Simulation summary

When tetragonal Hf4C3N [#123] is calculated with r²SCAN, the a is 3.259 Å, the c-axis lattice parameter is 9.245 Å, the crystallographic density Dx is 12.92 g/cc and the avg. NN distance rNN is 2.286 Å.

As measured, SnSe2 (P-3m1) has a = 3.83 Å (CdI2-type layered, single crystal, HRTEM). We ran r2SCANh on CdI2-type tin(IV) selenide and found that its a is 3.827 Å and its c-axis lattice parameter is 6.547 Å.

We ran r²SCAN on Cr4Fe2AlGa [Pmmn] (-1% biaxial strain in the (010) plane) and found that its a is 2.828 Å, its b is 3.917 Å, its c-axis lattice parameter is 16.18 Å, its crystallographic density Dx is 7.711 g/cc, its avg. NN distance rNN is 2.412 Å and its minimum distance from Ga to its nearest neighbors is 2.416 Å.

We ran r²SCAN on tetragonal Mg2ZnN2 [#139] (at 12 GPa) and found that its a is 3.022 Å, its c-axis lattice parameter is 11.93 Å, its crystallographic density Dx is 4.330 g/cc, its avg. NN distance rNN is 1.929 Å, its minimum distance from Zn to its nearest neighbors is 1.807 Å and its longest Zn–neighbour distance in the first coordination sphere is 1.807 Å.

In experiments on KCu3S2 (C2/m), a = 14.773, b = 3.946, c = 8.182 Å (single crystal, X-ray diffraction, on the paper's own axes). We ran BLYP on monoclinic KCu3S2 [#12] (remark: it relaxed far from the starting structure) and found that its a is 15.267 Å, its b is 4.011 Å, its c-axis lattice parameter is 9.384 Å and its angle β between lattice vectors a and c is 120.60 degrees.

We ran r2SCAN+rVV10 on the point defect P_{S} (site 2 of 2) in rhombohedral Mo2S2SeTe [#160] (12.5% P) and found that its a is 3.310 Å, its c-axis lattice parameter is 38.37 Å, its doped-site bond distance d_avg, averaged over the 3 nearest neighbours is 2.393 Å and its relative change in mean atomic volume is -0.636 %.

We ran r²SCAN on the point defect Ga_{Zn} (site 2 of 2) in willemite (zinc orthosilicate) (1 in 12) and found that its a is 13.95 Å, its c-axis lattice parameter is 9.315 Å, its doped-site bond distance d_avg, averaged over the 4 nearest neighbours is 1.866 Å and its relative change in mean atomic volume is 0.559 %.

Measurements on LaOCl (P4/nmm) find a = 4.119, c = 6.883 Å (298 K). When tetragonal LaOCl [P4/nmm] is calculated with RPBE, the a is 4.166 Å and the c-axis lattice parameter is 7.211 Å.